Simulation summary

Task: estimate the PET-OMat-S (machine-learned potential) result for TiAu$_8$ (I4/mmm).
Answer: C$_{44}$ 24.87 GPa, largest normal-mode wavenumber at the simulation cell's Brillouin-zone center 182.9 cm^-1, Poisson's ratio (Voigt–Reuss–Hill average) 0.437, polycrystalline P-wave velocity 3.031 km/s, polycrystalline transverse sound velocity 1.014 km/s and θ$_D$ from the mean sound velocity 131.6 K

Task: estimate the r²SCAN50 result for TaMnIrAl (F$\bar{4}$3m) (uniaxial strain ∥ [111]: -0.75%).
Answer: computed E$_g$ (direct) 3.959 eV, strain energy per atom 1.293 meV atom⁻¹ and uniaxial stress σ (positive in tension) -3.833 GPa

Q: What does r²SCAN+rVV10 give for ThH2-type diplatinum silicide (101) covered by chromium(110)?
A: The separation work is 3.69 J/m², the work of adhesion (limited to the metal's work of cohesion) is 3.69 J/m², the equilibrium wetting angle θ$_{eq}$ is 80 deg and the metal–substrate distance is 2.08 Å.

Task: estimate the r2SCAN result for La$_2$PdSi$_2$ (C2/m).
Answer: lanthanum 5d occupation number per atom 2.1, La 5d-band center vs. E$_F$ (occupied states) -2.31 eV, lanthanum 4f occupation number per atom 0.2, La 4f-band center vs. E$_F$ (occupied states) -1.74 eV, palladium 4d occupation number per atom 9.2 and Pd 4d-band center vs. E$_F$ (occupied states) -3.58 eV

Q: What does HSE06 with spin–orbit coupling give for holes in Ge5As2Te8 (P-3m1)?
A: The S at carrier concentration 1e+18 cm⁻³ and T = 300 K is 224 μV/K and the S at carrier concentration 1e+19 cm⁻³ and T = 300 K is 99 μV/K.

Task: estimate the r²SCAN+U result for Ca$_2$CrWO$_6$ (P$\bar{1}$).
Answer: stiffness coefficient c$_{44}$ 87.7 GPa, stiffness coefficient c$_{55}$ 54.2 GPa, stiffness coefficient c$_{66}$ 131 GPa, stiffness coefficient c$_{14}$ -0.4 GPa, stiffness coefficient c$_{15}$ 22.5 GPa and stiffness coefficient c$_{16}$ 19.3 GPa

Task: estimate the r²SCAN+rVV10 result for tetragonal Nb$_5$Te$_4$(110) on cubic yttrium oxide (110).
Answer: shortest nearest-neighbour distance across the interface 2.05 Å and dipole-induced potential shift at the interface 1.58 eV

Task: estimate the r²SCAN+rVV10 with HSE06 band edges result for the $\mathrm{Sb_{Se}}$ defect in orthorhombic Sb$_2$Se$_3$ (Wyckoff 4c, x = 0.11, y = 0.25, z = 0.96, in the chemical potential limit that most favors the defect) (remark: The perfect crystal gains by a distortion that a defect or a carrier set off in another calculation, so it is probably unstable at 0 K, and these numbers are for the undistorted form).
Answer: defect formation energy with E$_F$ halfway between the VBM and CBM 1.26 eV

Task: estimate the r2SCAN result for FrClF4 (Immm).
Answer: conduction-band effective mass 14.00 m₀

Task: estimate the r2SCAN result for CaCu(CO3)2 (P-1).
Answer: shear modulus of elasticity 36.6 GPa, Young's modulus 95.6 GPa, ν 0.31, mass density 3.43 g/cm^3, bulk modulus of elasticity 71.5 GPa and universal anisotropy 2.4

Task: estimate the r²SCAN+rVV10 result for C$_{14}$H$_{22}$I$_2$N$_2$O$_4$PtS$_2$ (P$\bar{1}$).
Answer: stiffness coefficient c$_{44}$ 9.6 GPa, stiffness coefficient c$_{55}$ 8.6 GPa, stiffness coefficient c$_{66}$ 7.4 GPa, stiffness coefficient c$_{14}$ -4.6 GPa, stiffness coefficient c$_{15}$ -2.5 GPa and stiffness coefficient c$_{16}$ -1.7 GPa

Task: estimate the r²SCAN+U result for AgNiGaF6 (P-31c).
Answer: frequency of the highest phonon mode 532 cm^-1, highest long-wavelength LO phonon frequency ω$_{LO}$ 532 cm^-1, centroid of the phonon DOS 270 cm^-1, first-moment Debye temperature 518 K, largest phonon band gap 36 cm^-1 and zero-point energy (ZPE) 50.2 meV atom⁻¹

Task: estimate the r²SCAN with HSE06 band edges result for the $\mathrm{Al_{Be}}$ defect in LiBeN (P2$_1$/c).
Answer: PL band width W(300 K) for hole capture by the 0 state 0.69 eV

Task: estimate the r²SCAN+U result for MgFeP$_2$O$_7$ (P$\bar{1}$) (T/K = 300).
Answer: κ$_{lat}$ (a axis) 6.6 W/m-K, κ$_L$ along b 4.1 W/m-K and phonon thermal conductivity parallel to c 5.2 W/m-K

Q: What does r2SCAN give for FeZn (P4/mmm)?
A: The shear modulus of elasticity is 55 GPa and the Young's modulus is 147 GPa.

Q: What does r2SCAN give for Fe$_2$Rh$_3$Cu (P4/mmm)?
A: The free-carrier plasma energy without interband screening is 5.18 eV, the lowest bare plasma energy over all polarisations is 4.96 eV, the absorptance averaged over the solar spectrum in the opaque limit is 39 %, the visible transmittance T$_{vis}$ at a film thickness of 10 nm is 14 %, the width of the energy range where the principal components of Re ε differ in sign is 0.00 eV and the mean ε2 over 800–2500 nm (interband only, no Drude term) is 26.

Task: estimate the HSE06 result for FrDyCdSe$_3$ (Cmcm) (remark: 4f levels left out).
Answer: computed E$_g$ (direct) 2.96 eV, computed E$_g$^SOC 2.83 eV and computed direct gap E$_g$,dir with spin-orbit coupling included 2.83 eV

Task: estimate the HSE06 result for Gd2CF2 (P-3m1).
Answer: computed E$_g$ (direct) 1.87 eV

Task: estimate the r²SCAN+rVV10 with HSE06 band edges result for Li on Hg's site in HgGa4As4Se (R3m) (in the growth that favours it most).
Answer: defect formation energy with E$_F$ halfway between the VBM and CBM 0.42 eV

Q: What does r²SCAN+D4 give for C15 ScAl$_2$?
A: The lattice constant a is 7.533 Å.
Experimentally, it has a = 7.58 Å (powder XRD).

Q: What does r2SCAN give for Mg$_3$SiO$_4$F$_2$ norbergite?
A: The silicon 3p occupation number per atom is 0.9, the occupied Si 3p band center relative to the valence band maximum is -3.61 eV, the oxygen 2p occupation number per atom is 5.3, the occupied O 2p band center relative to the valence band maximum is -2.01 eV, the fluorine 2p occupation number per atom is 5.8 and the occupied F 2p band center relative to the valence band maximum is -3.29 eV.

Task: estimate the DD-r²SCANH with spin-orbit coupling result for ZnAl$_2$Se$_4$ (I4$_1$/a).
Answer: computed electronic band gap 4.84 eV
In experiments on ZnAl2Se4 (I-4), the band gap is 3.5 eV (single crystal, 298 K).

Task: estimate the HISS result for the Ga$_2$Al$_3$O$_8$(100) surface (C2/m) (t$_{film}$ = 9.0 Å).
Answer: computed electronic band gap 0.00 eV

Task: estimate the r2SCAN result for CrPb (P2$_1$3) (remark: not the ground state).
Answer: volume 22.8 Å3/atom

Task: estimate the r2SCAN result for ScInAlN$_3$ (P3m1) (under an applied pressure of 4 GPa).
Answer: lowest zone-center optical phonon frequency (negative if imaginary) 141.2 cm^-1, lattice thermal conductivity at 300 K, averaged over x, y and z 11.33 W/m-K, 300 K lattice thermal conductivity (LTC) transverse to the c axis 11.89 W/m-K, lattice thermal conductivity κ$_L$ along c at 300 K 10.22 W/m-K and direction-averaged lattice contribution to the thermal conductivity at 300 K with every element isotopically pure 11.34 W/m-K

Q: What does r²SCAN+rVV10 give for tetragonal tungsten disilicide (001) on hexagonal Ta$_3$AlC$_2$(0001)?
A: The ideal work of separation (W$_{sep}$) is 4.89 J/m², the shortest nearest-neighbour distance across the interface is 2.42 Å and the contact potential difference Φ(WSi$_2$) − Φ(Ta$_3$AlC$_2$) is -0.40 eV.

Task: estimate the r2SCAN result for Rh$_5$Pt$_7$ (P$\bar{1}$).
Answer: magnitude of the Rh spin magnetic moment with spin-orbit coupling 0.68 Bohr magnetons, magnitude of the Pt spin magnetic moment with spin-orbit coupling 0.26 Bohr magnetons and net μ$_{spin}$ (SOC) 5.07 μB per formula unit

Q: What does HSE06 give for RbAgCoCl6 (C2)?
A: The magnitude of the largest Co magnetic moment within atomic spheres is 2.69 Bohr magnetons, the magnitude of the largest Ag magnetic moment within atomic spheres is 0.63 Bohr magnetons and the magnitude of the largest Cl magnetic moment within atomic spheres is 0.23 Bohr magnetons.

Q: What does r²SCAN+rVV10 give for monolayer MoS2 on IrO2(110)?
A: The work per unit area to rigidly separate the interface is 0.685 J/m², the interlayer spacing at the contact is 2.05 Å, the contact work function is 6.01 eV and the vacuum-level shift ΔE$_{vac}$ upon sheet adsorption is -0.708 eV.

Q: What does r2SCAN give for NpOS (P4/nmm)?
A: The g(E$_F$) is 0.046 per eV per atom.

Task: estimate the r²SCAN with spin–orbit coupling result for MgTi$_2$Co$_2$ (P4/mbm).
Answer: MAE/V 0.18 MJ/m³ and magnetocrystalline anisotropy (MCA) 0.040 meV per magnetic atom

Task: estimate the OFR2 result for YCuSi (P6$_3$/mmc).
Answer: N(E) within ~0.2 eV of E$_F$ 0.455 states/eV per atom